First-principles data

r2SCAN+U run on Rh2O3(II)-type Fe2O3 (Pbcn), at 300 K finished: cubic force at classical thermal amplitudes (% of harmonic) = 15, 4ph percentage of the scattering rate of heat-carrying modes = 4, wave-like tunneling share of κ_L in percent = 8
r2SCAN+rVV10 with HSE06 band edges run on K3AlP2 (P-1), O on the P site (O_P), Wyckoff 2i, x = 0.28, y = 0.78, z = 0.86, growth conditions giving the defect its lowest formation energy (remark: further charges may be stable) finished: defect formation enthalpy with the Fermi energy at midgap = 0.64 eV
r2SCAN with HSE06 band edges run on Cd3BeS4 (I-42m), Al on the Be site (Al_Be), growth conditions giving the lowest defect formation energy finished: defect formation energy of the +1 charge state for E_F at the valence band edge = -2.18 eV, defect formation energy of the 0 charge state for E_F at the valence band edge = 0.49 eV
r2SCAN+U and HSE06 run on potassium tetrafluoromanganate(II) (K2MnF4) (I4/mmm) finished: low-frequency dielectric constant = 10.3
DFT (LDA) run on VH4O2BrCl (Cm) (remark: not the ground state) finished: maximum atom-resolved spin moment = 3.053 μB
DFT (HSE06) run on Ni2GeO4 (Fd-3m), start: HSE06 finished: HSE06 generalized Kohn–Sham gap underlying the G₀W₀ calculation = 3.90 eV
r2SCAN shifted to the HSE06 gap run on LiTlNpF6 (P-31c) finished: long-wavelength refractive index = 1.54, high-frequency dielectric constant ε_∞ = 2.36, n at 589 nm = 1.55, zero-frequency electronic birefringence Δn(0) = 0.015, birefringence Δn at 589 nm = 0.015, Abbe coefficient = 58
r2SCAN and r2SCAN+rVV10 run on Mg2Cd3Se5 (I-4m2) (remark: signs depend on the cell's orientation) finished: ionic contribution to the electro-optic coefficient r51 = 0.59 pm/V, ionic contribution to the electro-optic coefficient r13 = 0.43 pm/V
DFT-r2SCAN run on Fe5Si3 (R-3m) finished: B_0 = 256 GPa [experiment: Fe5Si3 (P63/mcm): bulk modulus 172 GPa (Synchrotron XRD to 96 GPa)]
DFT-r2SCAN run on CuCd2AlS4 (I-4), temperature: 300 finished: lattice thermal conductivity along [001] at 300 K obtained by solving the BTE with r2SCAN force constants = 4.93 W/(m K)
PET-MAD-S 1.6+D3(BJ) (machine-learned potential) run on Ga7AlS8 (P3m1), +0.5% [11-20] uniaxial strain finished: volume = 21.5 Å^3/atom
r2SCAN+rVV10 run on orthorhombic Ag3Sn(100)/cubic NbO(110) interface finished: work of separation per unit area = 1.52 J/m2, shortest distance across the interface = 2.52 Å, contact potential difference = 1.97 eV
DFT-r2SCAN run on Na2PaNpN4 (P2/m) finished: energy of cohesion = 5.27 eV atom⁻¹, crystallographic density D_x = 7.76 g/cm3, formation energy with SOC = -1.282 eV atom⁻¹
DFT-r2SCAN run on CaSiN2 (Pna21) finished: high-frequency dielectric constant ε_∞ = 4.48, lowest Γ-point optical vibrational wavenumber = 118 cm⁻¹, maximum phonon frequency ω_max at Γ (with NAC) = 1025 cm⁻¹
DFT-r2SCAN run on SrAg2SnS4 (I222) finished: elastic stiffness constant C44 = 14.4 GPa, elastic stiffness constant C55 = 16.5 GPa, elastic stiffness constant C66 = 15.2 GPa
DFT-r2SCAN run on Ni5Pd5Pt2 (C2/m) finished: n(Ni 3d) per atom summed over filled states = 8.7, nickel 3d band centre (filled states only, Fermi level at zero) = -2.05 eV, n(Pd 4d) per atom summed over filled states = 9.3, palladium 4d band centre (filled states only, Fermi level at zero) = -3.11 eV, n(Pt 5d) per atom summed over filled states = 9.0, platinum 5d band centre (filled states only, Fermi level at zero) = -3.52 eV
DFT-r2SCAN run on Sc2Ti3Ga4 (P21/c) finished: elastic stiffness constant C11 = 174 GPa, elastic stiffness constant C12 = 84.7 GPa, elastic stiffness constant C13 = 50.4 GPa, elastic stiffness constant C22 = 170 GPa, elastic stiffness constant C23 = 60.5 GPa, elastic stiffness constant C33 = 199 GPa
DFT-r2SCAN run on Ba2IrTaO6 (Fm-3m) finished: elastic stiffness constant C11 = 367 GPa, elastic stiffness constant C12 = 98.7 GPa, elastic stiffness constant C44 = 77.2 GPa
DFT-r2SCAN run on CaCoGa2 (Cmcm) finished: zz component of the Ca electric-field-gradient tensor in its principal axis system = -2.70 ×10²¹ V/m², η_Q(Ca) = 0.77, magnitude of C_Q(Ca) = 2.66 MHz, highest nuclear quadrupole resonance frequency of calcium = 0.533 MHz, zz component of the Co electric-field-gradient tensor in its principal axis system = 2.23 ×10²¹ V/m², η_Q(Co) = 0.68
DFT-r2SCAN run on BaZnIn4 (Cmcm) finished: ε_1 at 633 nm = -18, ε″(633 nm) = 21
DFT-r2SCAN run on Cr8Re (I4/mmm) finished: formation enthalpy = 0.04 eV atom⁻¹
DFT-r2SCAN run on Er3O2F5 (Pnma) finished: high-frequency dielectric constant ε_∞ = 2.91, lattice contribution to the static dielectric constant = 8.93, RI = 1.71, birefringence δ = 0.047, below-bandgap Fresnel reflectance = 0.068, α_e = 11.5 Å³ per formula unit
DFT-r2SCAN run on Nb4Rh5Ir (P-1) finished: n(Nb 4d) per atom summed over filled states = 4.1, niobium 4d band centre (filled states only, Fermi level at zero) = -2.84 eV, n(Rh 4d) per atom summed over filled states = 8.2, rhodium 4d band centre (filled states only, Fermi level at zero) = -3.04 eV, n(Ir 5d) per atom summed over filled states = 7.9, iridium 5d band centre (filled states only, Fermi level at zero) = -3.47 eV
r2SCAN+rVV10 run on C3H12BiCl3N6S3 (Cc) finished: theoretical bandgap = 3.41 eV